First-principles data

- TcC5O5Br (Pnma): r2SCAN+rVV10 energy above hull 200 meV/atom, cohesive energy 5.86 eV/atom, density 2.67 g/cm³
- La7Pt3 (P6_3mc): r2SCAN meta-GGA mean Bader basin volume (La) 29.3 Å³, mean Bader basin volume (Pt) 33.9 Å³
- Rh4CuGa3 (R-3m): r2SCAN meta-GGA reflectance (450 nm) 51 %, reflectance (550 nm) 49 %, reflectance (633 nm) 49 %, reflectance (650 nm) 51 %
- C14H11NO3 (P21): r2SCAN+rVV10 shear modulus 4.3 GPa, Young's modulus 11.1 GPa, Poisson ratio 0.30, density 1.39 g/cm³, hydrostatic bulk modulus 9.0 GPa, universal anisotropy index 2.1
- h-BN (P63/mmc), Mg on B's site next to N on B's site: r2SCAN meta-GGA binding energy (positive if they attract) (Mg_B(+1) + N_B(+1) → Mg_B–N_B(+2)) 1.30 eV, binding energy (positive if they attract) (Mg_B(0) + N_B(+1) → Mg_B–N_B(+1)) 1.93 eV, binding energy (positive if they attract) (Mg_B(-1) + N_B(+1) → Mg_B–N_B(0)) 2.01 eV, binding energy (positive if they attract) (Mg_B(-1) + N_B(0) → Mg_B–N_B(-1)) 0.54 eV
- VAlAsO (P4/nmm), (110) slab, terminated by half a layer of AlAs over VO: r2SCAN meta-GGA outer atoms move out from slab middle (Al) -0.71 Å, outer atoms move out from slab middle (As) 0.53 Å
- La2NiSi (Amm2): r2SCAN meta-GGA permittivity at 633 nm (ε1) 0.79, permittivity at 633 nm (ε2) 25
- Rb2MoS4 (Pnma): r2SCAN+rVV10 volume 29.5 Å³/atom [measured: volume 30.18 Å³/atom (293 K, diffraction)]
- V2O3F (Amm2): r2SCAN+U (remark: without LO-TO splitting) highest zone-center phonon 730 cm-1
- GaTi8N4 (I4/m): r2SCAN meta-GGA reflectance (450 nm) 48 %, reflectance (550 nm) 50 %, reflectance (633 nm) 51 %, reflectance (650 nm) 51 %
- ordered crystalline InGaZnO4, tin diffusing interstitially, q = +4: r2SCAN meta-GGA (remark: In r2SCAN a form with the displaced host atom further from the guest, or the host further rearranged, lies up to 0.9 eV below the lowest compact form) migration barrier (along [0 1 0]) 1.47 eV, upper bound on the migration barrier (within the (0 0 1) plane) 1.77 eV, upper bound on the migration barrier (in all three dimensions) 2.72 eV
- MoSe2 (P-6m2): r2SCAN+rVV10 and r2SCAN electron Frohlich coupling 0.031, electron polaron binding 1.1 meV, electron polaron mass 0.70 m_e, hole Frohlich coupling 0.042, hole polaron binding 1.5 meV, hole polaron mass 1.2 m_e
- KLi2AcCl6 (R3): r2SCAN+rVV10 mean Bader basin volume (K) 20.6 Å³, mean Bader basin volume (Li) 3.5 Å³, mean Bader basin volume (Ac) 25.6 Å³, mean Bader basin volume (Cl) 30.3 Å³
- Fe2Pd3Ni3 (Pmmm): EAM (force field) shear modulus (Hill average) 48.40 GPa, Young's modulus (Hill average) 131.3 GPa, Poisson's ratio (Hill average) 0.357, longitudinal speed of sound in a polycrystal 4.693 km/s, transverse speed of sound in a polycrystal 2.215 km/s, elastic Debye temperature 317.5 K
- MoP2O7 (P2_1/c): r2SCAN+U effective density of valence states at 300 K 5.2e+20 per cm³, distance to the next valence band of its spin 0.00 eV, distance to the valence top of the other spin 1.46 eV
- CeZrPd2Sb2 (C2/m), [11-20] axis strained by +3%, remaining dimensions unchanged: DFT (PBEsol) magnetic moment 0.00 μB/atom